DFT results

r2SCAN predicts that TiNbCu4 (Immm, orthorhombic) has an unscreened Drude plasma frequency ħω_p of 4.48 eV, an unscreened plasma energy (minimum over polarisation directions) of 3.44 eV, a first (lowest) plasmon energy of 14.87 eV, a negative of the ratio of the real to the imaginary part of the permittivity at 633 nm of 0.12, a solar-weighted absorptance of an optically thick sample of 38 % and a luminous transmittance T_lum for a 10 nm thin film of 12 %.
r2SCAN gives LuNi2B2C (I4/mmm, tetragonal) an unscreened Drude plasma frequency ħω_p of 4.76 eV, an unscreened plasma energy (minimum over polarisation directions) of 4.63 eV, a first (lowest) plasmon energy of 20.17 eV, a solar-weighted absorptance of an optically thick sample of 45 %, a luminous transmittance T_lum for a 10 nm thin film of 27 % and a width of the hyperbolic region of 0.00 eV. In the lab, it shows a plasma energy of 4 eV (quoted from Bommeli et al. 1997).
r2SCAN predicts that YFeRuB2 (I-4m2, tetragonal) has an unscreened Drude plasma frequency ħω_p of 4.11 eV, an unscreened plasma energy (minimum over polarisation directions) of 3.99 eV, a first (lowest) plasmon energy of 17.63 eV, a solar-weighted absorptance of an optically thick sample of 46 %, a luminous transmittance T_lum for a 10 nm thin film of 26 % and a width of the hyperbolic region of 0.00 eV.
r2SCAN gives Ti2Ta3B6 (Cmmm) an unscreened Drude plasma frequency ħω_p of 3.65 eV, an unscreened plasma energy (minimum over polarisation directions) of 2.95 eV, a first (lowest) plasmon energy of 22.85 eV, a solar-weighted absorptance of an optically thick sample of 44 %, a luminous transmittance T_lum for a 10 nm thin film of 22 % and a width of the hyperbolic region of 0.00 eV.
r2SCAN+rVV10 predicts that Y3Te4 (Pbam) has an unscreened Drude plasma frequency ħω_p of 2.18 eV, an unscreened plasma energy (minimum over polarisation directions) of 1.67 eV, a first (lowest) plasmon energy of 15.81 eV, an onset of interband transitions of 0.47 eV, a solar-weighted absorptance of an optically thick sample of 73 % and a luminous transmittance T_lum for a 10 nm thin film of 65 %.
r2SCAN gives InGa2 (I4/mmm, tetragonal) an unscreened Drude plasma frequency ħω_p of 10.83 eV, an unscreened plasma energy (minimum over polarisation directions) of 9.65 eV, a first (lowest) plasmon energy of 12.51 eV, a negative of the ratio of the real to the imaginary part of the permittivity at 633 nm of 2.8, a solar-weighted absorptance of an optically thick sample of 9 % and a luminous transmittance T_lum for a 10 nm thin film of 10 %.
r2SCAN gives ZrFe4Cu (F-43m, cubic) an unscreened Drude plasma frequency ħω_p of 3.25 eV, a first (lowest) plasmon energy of 10.75 eV, a negative of the ratio of the real to the imaginary part of the permittivity at 633 nm of 0.20, a solar-weighted absorptance of an optically thick sample of 38 %, a luminous transmittance T_lum for a 10 nm thin film of 21 % and an average interband dielectric loss factor ε″ over the 800–2500 nm band of 57.
r2SCAN gives Ca4IrAu (C2/c, monoclinic) an unscreened Drude plasma frequency ħω_p of 2.58 eV, an unscreened plasma energy (minimum over polarisation directions) of 2.29 eV, a first (lowest) plasmon energy of 10.71 eV, a negative of the ratio of the real to the imaginary part of the permittivity at 633 nm of 0.52, a solar-weighted absorptance of an optically thick sample of 42 % and a luminous transmittance T_lum for a 10 nm thin film of 40 %.